First-principles data

At the r²SCAN level, SnVSe2 (P-6m2) shows a largest spin moment within a sphere of 1.20 μB. As measured, CaF2 (Fm-3m) has a volume of 13.59 Å³/atom (298 K, diffraction). According to PET-OMAD-S (machine-learned potential), CaF2 (Fm-3m) (started as fluorite) has a volume of 13.3 Å³ per atom. According to r²SCAN, Zr10Zn3Bi3 (P-62m) has a unscreened plasma energy of free electrons of 2.14 eV, a least unscreened plasma energy over polarisations of 1.45 eV, a lowest plasmon of 16.37 eV, a sunlight absorbed by an opaque piece of 47 %, a daylight through a 10 nm film of 25 % and a width of hyperbolic range of 0.00 eV. According to HSE06, hexagonal Mg2HfZn6 (P6/mmm, hexagonal) has a volume of 17.1 Å³ per atom. According to HSE06, MnSeO3 (Pnma) has a theoretical band gap of 4.53 eV. At the r²SCAN+rVV10 with HSE06 band edges level, P212121 KAs(001) on Fd-3m Ge(100) shows a valence offset (film less substrate) of -0.643 eV and a conduction offset (film less substrate) of 0.0319 eV. According to HSE06 with spin–orbit coupling, CB electrons in monoclinic SrY2Si2S8 (Cc, monoclinic) has a Seebeck coefficient at 600 K (doping 1e+18 per cm³) of -734 μV/K, a Seebeck coefficient at 600 K (doping 1e+19 per cm³) of -535 μV/K, a Seebeck coefficient at 600 K (doping 1e+20 per cm³) of -336 μV/K and a Seebeck coefficient at 600 K (doping 1e+21 per cm³) of -134 μV/K. According to r²SCAN+rVV10, triclinic C16H13FO2S (P-1, triclinic) has an energy above hull of 227 meV/atom, a cohesive energy of 5.11 eV/atom and a density of 1.51 g/cm³. According to r²SCAN+rVV10, tetragonal NaAlTe2 (I4/mcm, tetragonal) has a mean phonon frequency (Na) of 93 cm-1, a mean phonon frequency (Al) of 275 cm-1 and a mean phonon frequency (Te) of 95 cm-1. According to r²SCAN+rVV10, orthorhombic PbVO3Cl (Pnma, orthorhombic) has a hydrostatic bulk modulus of 47.4 GPa. According to r²SCAN, trigonal MgSnF6 (P312, trigonal) has an energy above hull of 17 meV/atom, a cohesive energy of 4.44 eV/atom, a density of 4.29 g/cm³ and a formation energy with spin-orbit coupling of -3.151 eV/atom. At the r²SCAN level, CsCl-type HoAu shows an interband ε2 (3 eV) of 6.7 and an interband ε2 (5 eV) of 6.8.